crystal	space group	system	measured	method	remark	result
Sc2SbTe	P63/mmc	-	-	DFT-r2SCAN	-	net magnetization 0.00 μ_B/atom
AgCu2F4	C2/c	-	-	DFT-r2SCAN	-	bulk modulus divided by modulus of rigidity 5.60; longitudinal elastic wave velocity (vl) 3.54 km/s; vt 1.35 km/s; Debye sound velocity vD 1.53 km/s; θ_Debye 196 K; lower limit of lattice thermal conductivity 0.64 W m⁻¹ K⁻¹
AgCl(111) covered by CaF2(111)	-	-	-	r2SCAN+rVV10	-	work of separation per unit area 0.447 J m⁻²; shortest nearest-neighbour distance across the interface 2.41 Å; interface dipole Δ -0.233 eV
Sr3Nb4O12	Im-3	(211) facet, O (out of SrNb2O2) termination above O (out of 3 O) and O and, on the other side, 2 O (out of 3 O) termination above SrNb2O (out of SrNb2O2) and 3 O	-	DFT-r2SCAN	-	average surface formation energy 1.46 J m⁻²; tensile surface stress averaged over both faces and all in-plane directions 0.4 N/m
LaB	Cmcm	-	-	r2SCAN+rVV10	-	shear elastic modulus 19.7 GPa; Young modulus 52.3 GPa; Poisson's ratio ν 0.33; ρ 5.61 g/cc; K 45.8 GPa; universal anisotropy index A^U 25
LaAuPb	P63mc	-	-	optPBE-vdW	-	calculated electronic band gap 0.00 eV
BeCd2HgTe4	I-42m	-	-	MACE-MPA-0 (machine-learned potential)	-	V/N 32.8 Å^3/atom
TiMnCo2Ir2In2	P-4m2	-	-	DFT-r2SCAN	-	V/N 14.9 Å^3/atom
LaY4Au5	P4/mmm	-	-	DFT-r2SCAN	-	average Bader volume per La atom 23.0 Å³; average Bader volume per Y atom 15.6 Å³; average Bader volume per Au atom 30.4 Å³
AuInO2	P63/mmc	-	-	DFT-r2SCAN	with spin-orbit coupling	E_hull (compound itself excluded from the hull) 41 meV/atom
KCo2CrCl8	R-3	-	-	r2SCAN+U+rVV10	-	V/N 23.5 Å^3/atom
AgMgCrCl6	P-31c	-	-	r2SCAN+U	-	NV (300 K) 2.1e+20 cm^-3; energy separation to the next valence band of the same spin 0.00 eV; energy spacing ΔE between the α- and β-spin valence-band tops 0.03 eV
Sm2Co3Ge5	Ibam	-	-	DFT-r2SCAN	-	per-atom electron population of the occupied Ge(4p) states 2.8; band center ε_4p − EF of occupied Ge states -3.45 eV
BaY2CoO5	Immm	-	BaY2CoO5 (Pnma): volume = 13.78 Å³/atom (diffraction)	r2SCAN+U	-	V/N 13.8 Å^3/atom
C12H12CdCl2N2O2	P-1	v_N defect, host decomposition products as atomic reservoirs	-	r2SCAN+rVV10 with HSE06 band edges	-	defect formation energy E^f for a mid-gap Fermi level 1.08 eV
YScGe2O7	C2	electrons	-	r2SCAN with spin–orbit coupling	-	thermopower at 600 K for a doping level of 1e+18 cm⁻³ -492 μV K⁻¹; thermopower at 600 K for a doping level of 1e+19 cm⁻³ -297 μV K⁻¹; thermopower at 600 K for a doping level of 1e+20 cm⁻³ -124 μV K⁻¹
SrNiAl4	Cmcm	-	-	DFT-r2SCAN	-	interband imaginary permittivity ε″ at 3 eV 14; interband imaginary permittivity ε″ at 5 eV 5.4
EuAgIn	Imm2	-	-	DFT-r2SCAN	-	Eu 5d PDOS at EF (states/eV/Eu atom) 0.49; Eu 4f PDOS at EF (states/eV/Eu atom) 0.77; Ag 4d PDOS at EF (states/eV/Ag atom) 0.044; In 5s PDOS at EF (states/eV/In atom) 0.034; In 5p PDOS at EF (states/eV/In atom) 0.71
Mg2MnNi3	P63/mmc	-	-	DFT-r2SCAN	-	Mn 3d PDOS at EF (states/eV/Mn atom) 0.33; Ni 3d PDOS at EF (states/eV/Ni atom) 0.46
melt-quenched amorphous Se0.69Te0.24In0.07	-	-	-	r2SCAN with HSE06's shift	a learned potential made the glass	refractive index at 1550 nm 3.464
HfMnCo2Ir2Ga2	P-4m2	-	-	DFT-r2SCAN	-	logarithmic volume derivative of the magnetic moment 0.93; K 198 GPa
Ca5ZnO6	C2/m	Bi substituting for Ca (site 3 of 3), 1 in 20	-	DFT-HSE06	-	calculated widest DOS gap near the Fermi level EF 3.793 eV; calculated ε(lowest unoccupied) − ε(highest occupied) 0.000 eV
Sr6NiRu2O12	C2/m	at T = 300 K	-	r2SCAN+U	-	phononic part of the thermal conductivity for heat flow along the crystallographic a axis 3.3 W m⁻¹ K⁻¹; κ_lat (b axis) 3.7 W m⁻¹ K⁻¹; c-axis phonon thermal conductivity kph 3.5 W m⁻¹ K⁻¹
orthorhombic NiGe	Pnma	uniaxial strain ∥ [010]: -1.5%	-	SevenNet-0 (machine-learned potential)	-	energy difference ΔE with respect to the unstrained lattice 0.382 meV/atom; longitudinal stress in uniaxial tension (+) or compression (−) -0.591 GPa